Calculated properties

## Al2CTe (I-42d)
GGA-PBEsol results
remark: doubtful
static dielectric constant: 14.4

## Cs2Cu3VF12 (C2/m)
r2SCAN+U results
hole mass (at 2° from the normal to the ab plane): 7.2 m_e
hole mass (at 2° from a): 36 m_e
hole mass (along b): 38 m_e

## C21H21ClO3Sn (#146)
r2SCAN+rVV10 results
volume: 10.1 Å³ per atom
measured: volume = 10.69 Å³/atom (293 K, diffraction)

## MoFe6Al5 (#71)
r²SCAN results
states at the Fermi level: 0.56 per eV per atom

## cubic TiW(100) [bcc (100)] on tetragonal NbAs(001)
r2SCAN+rVV10 results
shortest distance across: 2.38 Å

## CaIrB (#187)
GGA-PBEsol results
resistivity at 300 K: 13.2 μΩ cm

## Be2Ru (P63/mmc)
r²SCAN results
density: 6.968 g/cm³
mean distance to the nearest neighbour: 2.261 Å
lattice constant a: 4.323 Å
lattice constant c: 7.015 Å
mean distance from the Ru site to its 16 nearest neighbours: 2.556 Å

## Ba2Au2Al (C2/m)
r²SCAN results
nearest neighbours (Au–Al): 2.56 Å
nearest neighbours (Ba–Au): 3.32 Å

## SrSiTeO6 (#149)
r²SCAN results
net magnetic moment: 0.00 μB per atom

## a-Sn0.55Ga0.29Al0.16O1.775
r2SCAN+rVV10 results
remark: a learned potential made the glass
Cahill-Pohl minimum thermal conductivity at 300 K: 1.1 W/(m K)
Cahill-Pohl minimum thermal conductivity at high temperature: 1.2 W/(m K)
longitudinal speed of sound: 5.62 km/s
transverse speed of sound: 2.95 km/s

## L12 Fe3Ni
r²SCAN results
net magnetic moment: 2.29 μB per atom

## La2PtCu (Pmc21)
r²SCAN results
shear modulus: 16.1 GPa
Young's modulus: 44.9 GPa
Poisson ratio: 0.39
density: 8.86 g/cm³
hydrostatic bulk modulus: 70.4 GPa
universal anisotropy index: 0.24

## HoCrTeO6 (#163)
r2SCAN+U results
electrons per atom (filled shells, Ho 5d): 1.1
band centre from the valence band top (filled shells, Ho 5d): -3.88 eV
electrons per atom (filled shells, Cr 3d): 4.1
band centre from the valence band top (filled shells, Cr 3d): -1.96 eV
electrons per atom (filled shells, Te 5s): 0.7
band centre from the valence band top (filled shells, Te 5s): -9.97 eV

## Ba2Rh3InSn4 (#115)
r²SCAN results
resistivity times mean free path along worst axis: 38.3 ×10⁻¹⁶ Ω m²

## corundum-type lutetium sulfide
r²SCAN results
distance to the next valence band: 0.00 eV

## Y5SnGe2 (#140)
r²SCAN results
plasma frequency: 1.59 eV
rms Fermi velocity: 2.09 ×10⁵ m/s
resistivity times mean free path: 45.6 ×10⁻¹⁶ Ω m²
lowest plasma frequency: 1.56 eV
highest plasma frequency: 1.66 eV
resistivity times mean free path along best axis: 42.5 ×10⁻¹⁶ Ω m²

## Ca3Ag2In (#123)
HSE results
volume: 27.2 Å³ per atom

## Mn6AlP4 (P-6m2)
r²SCAN results
largest spin moment within a sphere: 2.82 μB

## Y2W4Zn3C3 (#15)
r²SCAN results
nearest neighbours (W–C): 2.07 Å
nearest neighbours (Y–C): 2.47 Å
nearest neighbours (Zn–Zn): 2.72 Å

## Mg4Zn3Ga4 (#10)
r²SCAN results
remark: metallic, and in good metals electrons carry most of the heat
bulk over shear modulus: 3.13
longitudinal sound speed: 4.10 km/s
transverse sound speed: 1.94 km/s
mean sound speed: 2.19 km/s
Debye temperature: 249 K
minimum lattice thermal conductivity: 0.65 W/(m K)

## Pt2Cu (Pnma), (001) surface, 12.2 Å film
HSE results
density of states within about 0.2 eV of the Fermi level: 0.540 states/eV per atom

## Gd4Al4O11 (#6), for T = 600 K
r²SCAN results
lattice thermal conductivity: 3.9 W/(m K)
isotopically pure lattice thermal conductivity: 3.9 W/(m K)
lattice thermal conductivity in 100 nm grains: 3.1 W/(m K)
lattice thermal diffusivity: 1.1 mm²/s
isochoric heat capacity: 3.52 MJ/(m³ K)
heat capacity weighted anharmonic linewidth percent of frequency: 4.4

## Ba2CaUO6 (#14), for T = 300 K
r²SCAN results
frequency below which heat is carried (50%): 48 cm-1
frequency below which heat is carried (90%): 367 cm-1

## Y2AuAl (#123)
r²SCAN results
plasma frequency: 4.22 eV
rms Fermi velocity: 5.89 ×10⁵ m/s
resistivity times mean free path: 17.0 ×10⁻¹⁶ Ω m²
lowest plasma frequency: 4.02 eV
highest plasma frequency: 4.60 eV
resistivity times mean free path along best axis: 13.9 ×10⁻¹⁶ Ω m²